First-principles data

Formula	Space group	System	lab value	Functional	Remark	Result
AlN(11-20) [P63mc] with a TlAlF4(001) [P4/mmm] overlayer	-	-	-	r2SCAN+rVV10 with HSE06 band edges	-	valence offset (film less substrate) -0.44 eV; conduction offset (film less substrate) -0.82 eV
laitakarite (Bi4Se3)	R-3m, #166	-3% uniaxial strain parallel to [1-100]	-	MACE-MPA-0+D3(BJ) (machine-learned potential)	-	lowest optical phonon at the zone centre (negative if imaginary) 33.73 cm⁻¹
Sn3Ge5	Cm, #8	ε_biax = +3% in the (001) plane	-	MACE-MPA-0 (machine-learned potential)	-	lowest optical phonon at the zone centre (negative if imaginary) 46.18 cm⁻¹
indium(III) nitride (InN)	-	-	volume = 15.39 Å³/atom (diffraction)	LAK	-	volume 16.1 Å³/atom
C26H22Ag2F14O4S2	P-1, #2	-	-	r2SCAN+rVV10	-	nearest neighbours (H–C) 1.08 Å; nearest neighbours (C–O) 1.24 Å; nearest neighbours (C–F) 1.33 Å; nearest neighbours (C–C) 1.39 Å; nearest neighbours (C–S) 1.78 Å; nearest neighbours (Ag–O) 2.27 Å
MgAl2TeO6	C2/c, #15	-	-	DFT-r2SCAN	-	volume 11.5 Å³/atom
MgAl2Te4(110) surface	I-4, #82	-	-	DFT-r2SCAN	-	surface energy 0.46 J/m2
P4mm PbTiO3(100) on R-3 SbI3(01-12)	-	-	-	r2SCAN+rVV10 with HSE06 band edges	-	valence offset (film less substrate) 0.17 eV; conduction offset (film less substrate) 0.84 eV
C6H10INO2	P-1, #2	-	-	r2SCAN+rVV10	-	electron mass (at 13° from [110]) 1.7 m_e; electron mass (at 7° from [1−10]) 11 m_e
Ca20Ge9Si3O44	P1, #1	-	-	DFT-HSE06	-	formation energy -2.71 eV/atom
CrB-type scandium monosilicide	Cmcm, #63	-3% uniaxial strain parallel to [010]	unstrained ScSi (Cmcm): band gap = 0 eV (metallic, no gap)	HISS	-	calculated band gap 0.00 eV
Fe3Co2(101) surface	P4/mmm, #123	11.0 Å thin film	-	DFT-PBEsol	-	density of states within about 0.2 eV of the Fermi level 0.777 states/eV per atom; spin polarisation near the Fermi level -45.43 %; largest spin moment on one atom 2.947 μB
Rb4CaBiI3	P4/nmm, #129	-	-	r2SCAN+rVV10	-	shear modulus 6 GPa; Young's modulus 16 GPa
Ti2Te2O5F5	P21/m	-	-	r2SCAN+U+rVV10	-	magnetic moment 0.07 μB/atom
MgCd4S5	R3m, #160	Mg vacancy, optimal growth conditions for forming the defect	-	r2SCAN+rVV10 with HSE06 band edges	further charges may be stable	formation energy with Fermi level at valence band top (charge +2) 1.47 eV; formation energy with Fermi level at valence band top (charge 0) 2.79 eV; formation energy with Fermi level at valence band top (charge -1) 3.32 eV; formation energy with Fermi level at valence band top (charge -2) 4.62 eV
YBiFe2O6	R3, #146	-	-	r2SCAN+U	-	energy above hull 41 meV/atom; density 6.97 g/cm³; formation energy with spin-orbit coupling -2.116 eV/atom
AgAuAl2O4	P-6m2, #187	negative charge carriers (e⁻)	-	r2SCAN+SOC	The undoped crystal's own electrons and holes change the coefficient by 10 μV/K or more up to 10¹⁸ per cm³ at 600 K and up to 10¹⁹ at 900 K, and the second set's often at heavier doping and lower temperature too. Those values hang on the gap, and on giving electrons and holes the same relaxation time. r2SCAN usually makes a gap too narrow. HSE06 gives these bands a gap of 1.36 eV	Seebeck coefficient at 600 K (doping 1e+18 per cm³) -465 μV/K; Seebeck coefficient at 600 K (doping 1e+19 per cm³) -351 μV/K; Seebeck coefficient at 600 K (doping 1e+20 per cm³) -168 μV/K
AgAlTeSe	Cc, #9	-	-	DFT-r2SCAN	-	refractive indices for light polarised (at θ = 20° from z and φ = 180° from x) 2.593; refractive indices for light polarised (along b) 2.647; refractive indices for light polarised (at θ = 70° from z and φ = 0° from x) 2.652
Sc5Ru4Ge	P4/mmm	-	-	DFT-r2SCAN	-	interband ε2 (3 eV) 15; interband ε2 (5 eV) 12
ScVO2Br2	Pmm2, #25	-	-	r2SCAN+U+rVV10	-	electron mass (along a) 2.4 m_e; electron mass (along b) 2.6 m_e
SmCu2Sn2	P4/nmm, #129	-	-	DFT-r2SCAN	-	mean Bader basin volume (Sm) 20.6 Å³; mean Bader basin volume (Cu) 16.6 Å³; mean Bader basin volume (Sn) 24.5 Å³
Li8Cu	I4/mmm	+1% biaxial strain in the (100) plane	-	DFT-r2SCAN	-	density of states within about 0.2 eV of the Fermi level 0.434 states/eV per atom
Ag2MgScF7	Imm2, #44	p-type carriers	-	r2SCAN+SOC	The holes are so heavy that they may hop rather than move in bands, which the calculation assumes	highest power factor over relaxation time (300 K) 4.1 ×10¹⁰ W/(m K² s); highest power factor over relaxation time (600 K) 3.0 ×10¹⁰ W/(m K² s); highest power factor over relaxation time (900 K) 2.4 ×10¹⁰ W/(m K² s)
NiAs-type manganese arsenide	-	-	ordered moment = 3.3 μB (for Mn, at 4 K, by neutron diffraction), ordered moment = 0.23 μB (NiAs type, for As, induced, antiparallel to Mn moment, neutron diffraction)	PBE+U	-	spin moment of Mn 4.25 μB; spin moment of As 0.31 μB